Calculated properties

tetragonal manganese molybdenum oxide (Mn₂MoO₅) (space group I4₁/amd) was studied in r2SCAN+U, where its FM stabilisation energy against the most favourable competing order equals -36 meV per magnetic atom.

orthorhombic Cu₂SiS₃ (space group Imm2) was studied in DFT-HSE06, where its calculated direct band gap equals 1.23 eV, its D_calc equals 3.91 g/cc and its E_compound − E_competing phases equals 14 meV per atom. When Cu2SiS3 (Cc) is measured, the band gap is 2.56 eV (powder). When Cu2SiS3 (wurtzite, P63mc) is measured, the density is 3.81 g/cm³ (300 K, high-temperature allotrope).

Within DFT-HSE06, trigonal sodium tin selenide (Na₂SnSe₂) (space group P3̄m1) is found to have a net spin moment of 0.00 μ_B/atom.

Within DFT-PBEsol, ScHgGaO4 (space group R3m) is found to have an a-axis lattice constant of 3.328 angstrom, a c-axis length of 27.29 angstrom, a D_calc of 7.216 g/cc, a ⟨d_NN⟩ of 2.005 angstrom and a shortest interatomic distance d_min of 1.888 angstrom.

Within r2SCAN+rVV10, trigonal scandium gallium aluminum nitride (ScGaAlN₃) (space group P3m1) (remark: doubtful: it includes the strain energy of another functional's geometry) is found to have a ΔE_f of -1.32 eV atom⁻¹.

K3Na(SO4)2 (space group P-3m1) was studied in DFT-r2SCAN, where its D_calc equals 2.73 g/cc, its E_compound − E_competing phases equals -4 meV per atom and its cohesive energy (E_coh) equals 4.34 eV atom⁻¹. In experiments on it, the density is 2.662 g/cm³ (glaserite).

Within PBEsol+DMFT at 600 K, tetragonal spinel manganese(II,III) oxide (double counting: following, kelvin: 600) is found to have a minimum of the magnetic-ion character at the VBM and at the CBM (DMFT, 0 if gapless or if the gap is set by a wide band) of 61 % and a mean persistent Mn moment (DMFT) of 4.2 Bohr magnetons.

Within revPBE, delafossite CuAlO2 (space group R-3m) is found to have a calculated bandgap of 1.95 eV.

tetragonal Cu₂LaB₂C (space group I4/mmm) was studied in DFT-r2SCAN, where its net spin moment equals 0.00 μ_B/atom.

α-gallium arsenate was studied in DFT-r2SCAN, where its volume per atom equals 13.8 Å³ per atom. When it is measured, the volume is 13.61 Å³/atom (173 K, diffraction).

Within r2SCAN+rVV10, trigonal BeTiBC (space group P3̄m1) is found to have a volume per atom of 8.3 Å³ per atom.

The (111) surface plane of fcc copper (10.3 Å film) was studied in PW91, where its average DOS within approximately ±0.2 eV of the Fermi level equals 0.314 states/eV per atom.

tetragonal lutetium oxybromide (LuOBr) (space group P4/nmm) was studied in an optimally tuned hybrid (PBE-based, with a spin-orbit correction), where its calculated energy difference ΔE_g between the smallest direct and fundamental band gaps using the optimally tuned (OT) hybrid equals 0.00 eV.

Within r2SCAN, averaged at 300 K, orthorhombic manganese tin sulfide (Mn₂SnS₄) (space group Cmmm) is found to have an average hole effective mass of 0.67 m0.

Within DFT-r2SCAN, PtCd3 (space group I4/mmm) is found to have a volume per atom of 18.5 Å³ per atom.

Within PET-OMat-S (machine-learned potential), D022 titanium trialuminide (at 9 GPa) is found to have a softest optical mode frequency at q = 0 (negative if unstable) of 232.2 1/cm.

Within DFT-PBEsol, tetragonal ZnPb₂Se₂Te (space group I4/mmm) (on the lattice of Pb2SnSe2Te) is found to have an average DOS within approximately ±0.2 eV of the Fermi level of 0.254 states/eV per atom.

PbI2 (space group P4/nmm) was studied in r2SCAN+rVV10, where its calculated bandgap equals 2.00 eV. Experimentally, PbI2 (P-3m1) has a band gap of 2.55 eV.

Within the Bethe-Salpeter equation (on r2SCAN's bands), CdZr(BO3)2 (space group R-3) (gap: G0W0) is found to have a BSE binding energy of the lowest singlet exciton of 1.049 eV, an E(first bright exciton) − E(S_1) of 0.000 meV, an E(first non-dark singlet) − E(S_1) of 0.000 meV, a total oscillator strength per unit volume of the lowest-energy bright exciton of 0.48 per nm³, an oscillator strength f of the lowest-energy bright exciton, maximized over light polarization of 1.4 per nm³ and a ΔE_ST of 184.5 meV.

trigonal vanadium palladium phosphide (VPdP₈) (space group P3̄1c) was studied in DFT-r2SCAN, where its maximum local magnetic moment equals 1.21 Bohr magnetons, its magnetic polarization J equals 0.08 T, its absolute value of the spin polarization at E_F equals 62 % and its FM stabilisation energy against the most favourable competing order equals 38 meV per magnetic atom.

Within time-dependent r2SCAN, IrPtBe2 (space group Fm-3m) is found to have a main EELS peak energy (TDDFT) of 26.4 eV.

monoclinic magnesium indium selenide (MgIn₂Se₄) (space group P2₁/m) was studied in DFT-HSE06, where its calculated direct band gap equals 1.91 eV.

tetragonal potassium chromium iron phosphide (KCrFeP₂) (space group P4/nmm) was studied in DFT-r2SCAN, where its net spin moment equals 0.00 μ_B/atom.

Within DFT-PBEsol, zinc-blende ZnS (space group F4̄3m) (+1.2% biaxial strain in the (001) plane) is found to have a softest optical mode frequency at q = 0 (negative if unstable) of 274.1 1/cm.